According to TPSSh, Mn2OSe [I-42d] (remark: not the ground state) has a net magnetization of 2.50 μB/atom.
According to r²SCAN, TaV$_2$Sn [P4/mmm, #123] has a Re ε$_r$ at 633 nm wavelength of 7.2 and an ε$_2$ at 633 nm of 32.
According to GGA-PBEsol, Sc$_2$S$_2$Te [Immm, #71] has a ΔH$_f$ of -1.70 eV/atom.
At the HSE level, BiSbAsTe$_3$SI [R3m, #160] shows a calculated minimum direct energy gap of 0.83 eV.
At the r2SCAN+rVV10 level, Zn$_3$Te$_2$Se [Cc, #9] shows a Pugh's ratio B/G of 2.13, a longitudinal elastic wave velocity (v$_l$) of 4.05 km s⁻¹, a transverse acoustic velocity of 2.18 km s⁻¹, a v$_m$ of 2.43 km s⁻¹, a Θ$_D$ of 244 K and a minimum phonon thermal conductivity of 0.53 W m-1 K-1.
At the r²SCAN level, Zr$_2$AgAu [Pmma, #51] shows a volume of 19.9 Å³ per atom.
According to r2SCAN+U, Mn$_2$Ga$_2$O$_5$ [P6$_3$/mmc, #194] has an E(lowest non-FM order) − E(FM) of -140 meV per magnetic atom.
At the r²SCAN level, Rh$_2$NiAl [P4/mmm, #123] shows a d$_{NN}$(Rh–Al) of 2.55 Å and a d$_{NN}$(Rh–Ni) of 2.55 Å.
According to r2SCAN+rVV10, the (100) surface of NH4NaSO4·2H2O [P212121] (ending in O (out of NaO) over half a plane of H, Na (out of NaO), O, NH3SO, H2O3, 2 H, 2 H, H2O3, NH3SO, O, NaO, 2 H, NaO and O) has a specific surface energy of 0.41 J/m^2.
According to r²SCAN, RhCu$_8$ [I4/mmm, #139] has an unscreened plasma frequency of 5.90 eV, an rms electron group velocity at E$_F$ of 6.35 ×10⁵ m/s, a ρ$_{0λ}$ product of 9.34 ×10⁻¹⁶ Ω m², a smallest principal plasma frequency of 5.61 eV, a max. plasma freq. of 6.03 eV and a figure of merit ρλ along the optimal transport axis of 9.19 ×10⁻¹⁶ Ω m².
According to r²SCAN, Pd$_3$Ag$_4$Bi [I4/mmm, #139] has a volume of 17.6 Å³ per atom.
According to r2SCAN + SOC, C$_4$O$_8$N$_8$Cl$_4$ [P2$_1$/c, #14] has a valence-band spin splitting of 0.00 meV, a valence-band linear Rashba/Dresselhaus spin-splitting coefficient of 0.00 eV Å, a conduction-band spin splitting Δ$_c$ of 0.00 meV and a spin-splitting strength α in the conduction band of 0.00 eV Å.
At the r2SCAN+rVV10 shifted to the HSE06 gap level, Mn$_9$Te$_8$ [P1, #1] shows a RI (long-wavelength limit) of 4.43, a high-frequency dielectric constant of 19.6, a real refractive index (589 nm) of 3.54, a birefringence in the long-wavelength limit of 1.674, a birefringence at 589 nm of 0.242 and a lowest photon energy with direct absorption coefficient α$_{dir}$ ≥ 1 μm⁻¹ of 0.40 eV.
At the r2SCAN+rVV10 level, PdTe2Se2 [C2/m] shows a mean Pd Bader volume of 18.0 Å3, a mean Te Bader volume of 29.5 Å3 and a mean Se Bader volume of 29.4 Å3.
At the HSE level, C$_{24}$H$_{56}$BiI$_9$N$_4$ [P$\bar{1}$, #2] (remark: doubtful: the cell may not be fully relaxed) shows a volume of 13.9 Å³ per atom. Experiment gives C24H56BiI9N4 (P-1) a volume of 12.49 Å³/atom (290 K, diffraction).
According to r2SCAN+U, Mn$_3$F$_{10}$ [P$\bar{1}$, #2] has a density-of-states mass of conduction electrons of 4.7 m_0, a N$_c$ at 300 K of 2.5e+20 per cm³, a CB1–CB2 separation within the CBM spin channel of 0.27 eV, an effective mass of holes of 0.77 m_0, a hole density-of-states effective mass of 1.3 m_0 and a N$_V$ (300 K) of 3.9e+19 per cm³.